Simulation summary

RuIr5 (space group Cmmm), +1% biaxial strain in the (001) plane by SevenNet-l3i5 (machine-learned potential) -> lowest optical phonon frequency at Γ (imaginary shown as negative) 82.53 cm^-1
HfO4Sn (space group I41/amd) by r²SCAN -> lowest optical phonon frequency at Γ (imaginary shown as negative) 68.20 cm^-1
Pb3O4 (red lead) (space group Pbam), (100) in-plane biaxial strain of +1.5%, no out-of-plane cell relaxation by PBEsol -> lowest optical phonon frequency at Γ (imaginary shown as negative) 29.56 cm^-1, ⟨ε∞⟩ 6.743, isotropically averaged refractive index n(λ → ∞) 2.597; vs lab value: unstrained Pb3O4 (P42/mbc): refractive index 2.42 (at 671 nm, mineralogical index in lithium light)
ordered In0.25Ga0.75P0.75Sb0.25 (space group R3m), +1% biaxial strain parallel to (0001) by r²SCAN -> lowest optical phonon frequency at Γ (imaginary shown as negative) 45.96 cm^-1
Al3Cu2Ni (space group P-3m1) by PBEsol -> lowest optical phonon frequency at Γ (imaginary shown as negative) 113.3 cm^-1, ρph(300 K) in the ab plane 6.906 μΩ-cm, phonon contribution to the c-axis resistivity at room temperature 7.579 μΩ-cm, electron-phonon coupling strength λ 0.259, electron mean free path at room temperature 20.59 nm
Ga2Al4N5P (space group P3m1), +2.25% biaxial strain in the (11-20) plane, other dimensions held by PET-OMat-S (machine-learned potential) -> lowest optical phonon frequency at Γ (imaginary shown as negative) 73.52 cm^-1
BaSrIrGa (space group R3m) by PET-MAD-S 1.6 (machine-learned potential) -> lowest optical phonon frequency at Γ (imaginary shown as negative) 58.27 cm^-1
bilayer nickelate La326 by PBEsol -> lowest optical phonon frequency at Γ (imaginary shown as negative) 63.16 cm^-1
CdMg3SeTe3 (space group R3m), at 2 GPa by r²SCAN -> lowest optical phonon frequency at Γ (imaginary shown as negative) 26.80 cm^-1, ⟨ε∞⟩ 5.330, isotropically averaged refractive index n(λ → ∞) 2.309
AsC2SeTi4 (space group P-6m2) by PET-MAD-S 1.6 (machine-learned potential) -> lowest optical phonon frequency at Γ (imaginary shown as negative) 131.5 cm^-1
CdO (cadmium oxide) (space group R3m), -1% [0001] uniaxial strain by r²SCAN -> lowest optical phonon frequency at Γ (imaginary shown as negative) 45.88 cm^-1
H2HfSe (space group R-3m), -2% biaxial strain parallel to (0001) by r2SCAN+D3(BJ) -> lowest optical phonon frequency at Γ (imaginary shown as negative) 48.02 cm^-1
ordered Hf0.5Zr0.5CoAs (space group P-4m2), lattice fixed to that of HfZrIr2As2 by PBEsol -> lowest optical phonon frequency at Γ (imaginary shown as negative) 99.16 cm^-1
CsCdP (space group P63/mmc) by PET-OMAD-S (machine-learned potential) -> lowest optical phonon frequency at Γ (imaginary shown as negative) 41.01 cm^-1
Fe3Ti5 (space group Cmmm) by PBEsol -> lowest optical phonon frequency at Γ (imaginary shown as negative) 145.8 cm^-1
Na6OTe2 (space group P-3m1) by PBEsol -> lowest optical phonon frequency at Γ (imaginary shown as negative) 40.42 cm^-1, ⟨ε∞⟩ 5.051, isotropically averaged refractive index n(λ → ∞) 2.248, linear birefringence (e-ray index minus o-ray index) 0.042
AgCsF6Hf (space group P312) by PBEsol -> lowest optical phonon frequency at Γ (imaginary shown as negative) 28.44 cm^-1, ⟨ε∞⟩ 2.125, isotropically averaged refractive index n(λ → ∞) 1.458, linear birefringence (e-ray index minus o-ray index) -0.059
1T-palladium diselenide (space group P-3m1), at 15 gigapascals by PBEsol -> lowest optical phonon frequency at Γ (imaginary shown as negative) 124.0 cm^-1
CdSnSSe (space group P-6m2) by HSE06 -> lowest optical phonon frequency at Γ (imaginary shown as negative) 27.36 cm^-1
LaLuO3 (lanthanum lutetium oxide) (space group P3m1), at 12 gigapascals by PBEsol -> lowest optical phonon frequency at Γ (imaginary shown as negative) 113.5 cm^-1, mean κ_lat (T = 300 K) 10.39 W/(m K), phonon thermal conductivity κph in the plane normal to c at room temperature 9.795 W/(m K), κL,c(300 K) 11.59 W/(m K), average lattice thermal conductivity of the isotopically pure crystal at room temperature 10.39 W/(m K)
CGe2Sn3 (space group I-4m2), -2% [001] uniaxial strain by PET-OMAD-S (machine-learned potential) -> lowest optical phonon frequency at Γ (imaginary shown as negative) 43.05 cm^-1
InRh2Ti (space group Fm-3m) by CHGNet 0.3.0 (machine-learned potential) -> lowest optical phonon frequency at Γ (imaginary shown as negative) 79.15 cm^-1
ordered Cs0.5Rb0.5AuO2 (space group Amm2), at 1 gigapascals by PBEsol -> lowest optical phonon frequency at Γ (imaginary shown as negative) 57.80 cm^-1
MgNaSb (space group P4/nmm), -1% [110] uniaxial strain by PBEsol -> lowest optical phonon frequency at Γ (imaginary shown as negative) 73.01 cm^-1